Computed values

Measurements on CaB6 (Pm-3m) find a volume of 10.17 Å³/atom (diffraction). Calculations on CaB₆ (calcium boride) in Pm-3m with HSE yield a cell volume per atom of 10.1 Å³/atom. Calculations on Sr₂NiSbN in P4/mmm with r²SCAN yield an ε2^inter(0.5 eV) of 3.2, an ε2^inter(0.75 eV) of 3.8, an ε2^inter(1 eV) of 3.8, an ε2^inter(1.25 eV) of 4.0, an ε2^inter(1.5 eV) of 2.9 and an ε2^inter(2 eV) of 3.6. Calculations on Hf₆NiSn₂ in P-62m with r²SCAN yield a formation energy of -0.41 eV atom⁻¹. With HSE06 with spin–orbit coupling, we obtain for holes in BiRuTe in P2₁/c a peak relaxation-time-normalized power factor at 300 K of 11 ×10¹⁰ W/(m K² s), a peak relaxation-time-normalized power factor at 600 K of 30 ×10¹⁰ W/(m K² s) and a peak relaxation-time-normalized power factor at 900 K of 44 ×10¹⁰ W/(m K² s). With r²SCAN, we obtain for Mn₅Sn in Cmmm a total magnetic moment per atom of 0.00 Bohr magnetons per atom. With r²SCAN, we obtain for TaNbCu₂Al₂ in Amm2 a n(Ta 5d) per atom summed over filled states of 4.1, a normalized first moment of the occupied Ta 5d projected density of states about EF of -1.77 eV, a n(Nb 4d) per atom summed over filled states of 4.4, a normalized first moment of the occupied Nb 4d projected density of states about EF of -1.59 eV, a n(Cu 3d) per atom summed over filled states of 9.7 and a normalized first moment of the occupied Cu 3d projected density of states about EF of -3.42 eV. Calculations on Ba₂YCu₂F₁₁ in P3₂ with r²SCAN yield a calculated direct gap Eg^dir of 1.59 eV. With r²SCAN, we obtain for Y₂ZrInO in P4/mmm a 4d-projected local density of states at the Fermi level per eV per yttrium atom of 0.63, a 4d-projected local density of states at the Fermi level per eV per zirconium atom of 0.92, a 5s-projected local density of states at the Fermi level per eV per indium atom of 0.014, a 5p-projected local density of states at the Fermi level per eV per indium atom of 0.11 and a 2p-projected local density of states at the Fermi level per eV per oxygen atom of 0.043. Calculations on Gd₃AlCrS₇ in P1 (calculated at 600 K) with r²SCAN yield a 50% quantile of the κL-weighted phonon frequency distribution for a 100 nm grain size of 35 1/cm and a 90% quantile of the κL-weighted phonon frequency distribution for a 100 nm grain size of 89 1/cm. Calculations on Ti2W2Rh in I4/mmm with r²SCAN yield an ε2^inter(3 eV) of 19 and an ε2^inter(5 eV) of 15. Calculations on PbSe₂ (lead diselenide) in Pa-3 with HSE06 with spin–orbit coupling yield an intrinsic thermopower at 300 K with a scattering rate proportional to the density of states of -463 μV K⁻¹, an intrinsic thermopower at 600 K with a scattering rate proportional to the density of states of -192 μV K⁻¹ and an intrinsic thermopower at 900 K with a scattering rate proportional to the density of states of -20 μV K⁻¹. Calculations on RbAcMo₂O₈ in P4/nnc with r²SCAN yield a magnitude of CQ(O) of 1.41 MHz and a position of the highest-frequency peak in the oxygen NQR spectrum of 0.385 MHz. Calculations on V₃AuC in Pm-3m with r²SCAN (remark: metallic, and in good metals electrons carry most of the heat) yield a K/μ of 1.50, a compressional wave velocity of 6.26 km s⁻¹, a transverse speed of sound of 3.71 km s⁻¹, a mean sound speed of 4.11 km s⁻¹, a Debye temperature of 522 K and a minimum lattice thermal conductivity κ_min of 1.4 W/(m·K). With r2SCAN+rVV10, we obtain for IrH₂Br₆ in C2/c a formation energy of -0.24 eV atom⁻¹. Calculations on TaN (10-10) [P-6m2] deposited on tetragonal Ca₄P₂O (001) with r2SCAN+rVV10 (remark: this method failed a lab check: work of separation) yield a work of separation of 1.20 J/m². Calculations on Y₃PtAu₂In₃ in P-62m with r²SCAN yield an average QTAIM atomic volume of Y of 15.9 Å^3, an average QTAIM atomic volume of Pt of 26.0 Å^3, an average QTAIM atomic volume of Au of 30.3 Å^3 and an average QTAIM atomic volume of In of 22.5 Å^3. Calculations on Hf₆NO in P-3 with r²SCAN yield a unit-cell parameter a of 5.564 angstrom, a c-axis length of 15.43 angstrom, a crystal density of 13.26 g/cm³, a mean nearest-neighbor separation of 2.231 angstrom, a d_min(N–first shell) of 2.218 angstrom and a longest N bond length in the first coordination shell of 2.237 angstrom. With r2SCAN+rVV10, we obtain for a Cu(O₂)F₃(10-2) slab in P2/m (outermost layer half a layer of Cu, subsurface OF) a magnetic moment within the atomic spheres of the uppermost Cu atoms of 0.00 Bohr magnetons and a magnetic moment within the atomic spheres of the uppermost O atoms of 0.51 Bohr magnetons. Calculations on ZrTa₂C in P6₃/mmc with PET-OMat-S (machine-learned potential) yield a lowest ω_opt(Γ) (< 0 if imaginary) of 20.40 1/cm. With r²SCAN, we obtain for Tb₃ReO₇ in Amm2 a high-frequency edge of the phonon DOS of 812 1/cm, an arithmetic mean of the phonon frequencies of 325 1/cm, a Debye temperature from the mean phonon frequency of 623 K, a largest phonon band gap of 26 1/cm, a zero-point vibrational energy of 60.4 meV/atom and a cv at 298 K of 0.281 kJ/(kg K). With r2SCAN+rVV10, we obtain for SrAtF in P4/nmm a formation energy of -3.03 eV atom⁻¹. Calculations on Ba2Hf7O16 in R-3 with PBE0 yield a calculated VBM–CBM gap of 6.48 eV. With PET-OMAD-S (machine-learned potential), we obtain for TiRu2PtAl2 in Cmmm a lowest ω_opt(Γ) (< 0 if imaginary) of 111.7 1/cm. Calculations on Pt7Co in I4/mmm with MACE-MPA-0 (machine-learned potential) (remark: not the ground state) yield a cell volume per atom of 15.2 Å³/atom.